| Formula | Space group | System | Functional | Volume [Å³/atom] | lab value |
|---|---|---|---|---|---|
| In2NAs | Pmc21 | - | r2SCAN | 21.2 | - |
| LaLu$_{3}$O$_{6}$ | R3 | - | r2SCAN | 14.4 | - |
| C12H12N2Te2 | P-1 | - | HSE06+D3 | 11.7 | volume = 11.63 Å³/atom (93 K, diffraction) |
| YMg$_{2}$Rh$_{3}$ | P-3m1 | - | r2SCAN | 16.5 | - |
| ScMg$_{2}$Pd$_{2}$Zn$_{2}$ | C2/m | - | r2SCAN | 16.6 | - |
| Cs$_{2}$Pt$_{3}$Se$_{4}$ | Fmmm | - | r2SCAN | 29.9 | - |
| CuCoO2 | P63/mmc | no spin | r2SCAN+U | 9.8 | CuCoO2 (R-3m): volume = 10.05 Å³/atom (diffraction) |
| V$_{2}$Fe$_{3}$Ni$_{4}$ | C2/m | - | r2SCAN | 11.5 | - |
| V$_{6}$Cr$_{2}$Mo$_{3}$In | Immm | - | CHGNet 0.3.0 (machine-learned potential) | 14.2 | - |
| AgNiIrF$_{6}$ | P-31c | - | r2SCAN+U | 14.2 | - |
| BaSn$_{2}$S$_{5}$ | Pccn | - | r2SCAN+rVV10 | 25.3 | volume = 25.21 Å³/atom (293 K, diffraction) |
| Mn$_{2}$O$_{3}$ | C2/c | - | r2SCAN+U | 10.3 | Mn2O3 (Ia-3): volume = 10.45 Å³/atom (diffraction) |
| PbGaTaO$_{5}$ | C2/c | - | r2SCAN | 13.9 | - |
| ScCu$_{2}$Zn$_{5}$ | Immm | - | r2SCAN | 14.6 | - |
| KNiInCl$_{6}$ | P312 | - | r2SCAN+U+rVV10 | 26.6 | - |
| rock-salt ScS | - | - | r2SCAN-L | 17.6 | volume = 17.23 Å³/atom (diffraction) |